Crystal	Symmetry	expt.	Functional	Remark	Magnetic moment per atom [μB per atom]
cubic Laves phase YFe2	-	net moment = 0.967 μB/atom (at 4.2 K)	revPBE	-	1.2
Rb2IrCl2F4	C2/m	-	r2SCAN	-	0.0
TlErTe2	R-3m	-	LDA	not the ground state	0.7
MgMn2Sn2O5	Cm	-	LDA	not the ground state	1.0
K3Na3Sc2In4O12	C2/m	-	HSEsol	-	0.0
Fr3Co2Cl8	R-3m	-	r2SCAN+U+rVV10	-	0.0
AuTiF6	P-1	-	r2SCAN+U+rVV10	-	0.0
VNiSb	I4/mmm	-	r2SCAN	-	0.0
Fe4CN3	P-43m	-	r2SCAN	-	0.0
La8ZnSi2	C2/m	-	r2SCAN	-	0.1
Ta3Ru4Cu	Im-3m	-	r2SCAN	-	0.0
Na4CdOF4	I4/mmm	-	r2SCAN	-	0.0
Ca5PuN4	C2/m	-	r2SCAN	-	0.0
CaBePH	P3m1	-	r2SCAN	-	0.0
NaPuO3	Pnma	-	r2SCAN+U	-	0.6
MgTe	Fm-3m	-	r2SCAN	-	0.0